DFT results

When Na3IrH6 (space group Pnma) is calculated with r2SCAN shifted to the HSE06 gap, the direct-transition absorption onset at α = 1 × 10⁴ cm⁻¹ is 4.96 eV, the calculated energy difference ΔE (absorption onset minus band gap) is 0.30 eV, the direct-transition absorption onset at α = 10 × 10⁴ cm⁻¹ is 5.73 eV, the α_dir(589 nm) is 0.00 per μm and the ideal PCE at 0.5 μm absorber thickness (direct transitions only) is 0.0 %.
When PbLu₂F₈ (space group C2/m) is calculated with r2SCAN, the conduction-band effective mass is 1.10 m_0.
We ran HSE06 on InGaN2 (space group Pmc21) and found that its calculated band-gap energy is 1.63 eV. When In0.5Ga0.5N (alloy, wurtzite, P63mc) is measured, the band gap is 1.75 eV (film, 295 K, optical absorption).
When Mn3Al10 (space group P63/mmc) is calculated with PBEsol+DMFT at 600 K with a fixed double counting, the proportion of states on the magnetic ions at the poorer edge of the DMFT band gap, defined as 0 if the gap is absent or set by a broad band is 0.00 % and the mean long-time local moment on manganese in dynamical mean-field theory is 1.09 μB.
We ran r2SCAN on Eu2Be2SiO7 (space group P-421m) and found that its O 2p orbital occupancy per atom is 5.0 and its O 2p-band center vs. VBM (occupied states) is -2.79 eV.
We ran r2SCAN on Ca₂Au₅Si₂ (space group P4/mmm) and found that its resistivity–mean free path product along the worst axis is 17.4 ×10⁻¹⁶ Ω m².
When AgGaO2 (space group Pna21) (-0.5% biaxial strain in the (100) plane) is calculated with r2SCAN (remark: doubtful), the hole effective mass (harmonic mean over directions) is 5.832 m_0.
When TlLaOSe (space group C2/m) is calculated with r2SCAN+rVV10, the energy above the ground-state hull is 29 meV/atom, the cohesive energy per atom is 5.31 eV per atom, the density ρ is 7.61 g cm⁻³ and the formation energy with SOC is -2.247 eV per atom.
We ran r2SCAN+rVV10 on C28H32O4S2 (space group P-1) and found that its compression modulus is 12 GPa.
When Ag₂PbSiTe₄ (space group I-42m) (on the lattice of Ag2CdSiTe4) is calculated with PBEsol, the lowest optical phonon frequency at Γ (imaginary shown as negative) is -34.87 cm⁻¹.
We ran r2SCAN on AgCu₂PS₄ (space group I-42m) and found that its constant-volume specific heat (Cv, 298 K) is 0.450 kJ/(kg K).
When CaLaTi₂O₆ (space group Pc) is calculated with r2SCAN+U, the formation energy per atom is -3.52 eV per atom.
When Ba₂PuZrO₆ (space group Fm-3m) is calculated with r2SCAN+U, the net magnetic moment μ is 0.00 μB per atom.
We ran r2SCAN+rVV10 on BaAg₂S₂ (space group I4₁/amd) and found that its Ag–S nearest-neighbor distance is 2.37 Å and its Ba–S nearest-neighbor distance is 3.11 Å.
We ran r2SCAN+rVV10 on Im-3m W (110) with a Pm-3m YMg (100) overlayer, fit 2 and found that its ideal work of separation is 3.14 J/m², its shortest interatomic distance across the interface is 2.88 Å and its contact potential difference Φ(YMg) − Φ(W) is -1.94 eV.
We ran r2SCAN on Gd₂Si₂O₇ (space group P2₁/c) and found that its ratio of bulk modulus to shear modulus is 2.10, its longitudinal sound velocity is 5.48 km/s, its S-wave velocity VS is 2.96 km/s, its Debye sound velocity vD is 3.30 km/s, its Debye temperature is 431 K and its minimal lattice thermal conductivity (k_min) is 1.2 W/(m K).
When Ba₃Pb₂Cl₁₀ (space group R-3m) is calculated with r2SCAN+rVV10, the principal EFG component Vzz at the Pb site is -5.72 ×10²¹ V/m² and the ηQ(Pb) is 0.00.
We ran r2SCAN on Sc2TiGaC (space group P4/mmm) and found that its average Bader volume of Sc is 11.2 Å³, its average Bader volume of Ti is 12.5 Å³, its average Bader volume of Ga is 31.9 Å³ and its average Bader volume of C is 15.9 Å³.
When MgTiW(PO₄)₃ (space group Cc) is calculated with r2SCAN+U, the rms displacement u_rms of O along [100] at T = 298 K is 0.099 Å, the rms displacement u_rms of O along [010] at T = 298 K is 0.099 Å and the r.m.s. amplitude of thermal vibration of O along the c-axis at T = 298 K is 0.100 Å.
When TiNiAl2 (space group Cmcm) is calculated with HSE06, the formation energy per atom is -0.56 eV per atom.
When a (100) surface slab of TiIrAu (about 13 Å thick (on the ordered crystal's own axes)) is calculated with HSE06, the calculated band-gap energy is 0.00 eV.
When UTeO₆ (space group P2₁/c) is calculated with r2SCAN+SOC, the hole-band spin splitting is 0.00 meV, the VB spin-splitting coefficient α is 0.00 eV Å, the CB spin splitting is 0.00 meV and the spin-splitting coefficient α for conduction electrons is 0.00 eV Å.
We ran EAM (force field) on Ag₅Cu₃ (space group P4/mmm) (remark: without LO-TO splitting) and found that its highest Γ-point phonon frequency is 233 cm⁻¹.
We ran r2SCAN on Y₄InN₃ (space group P6₃/mmc) and found that its cell volume per atom is 17.9 Å3/atom.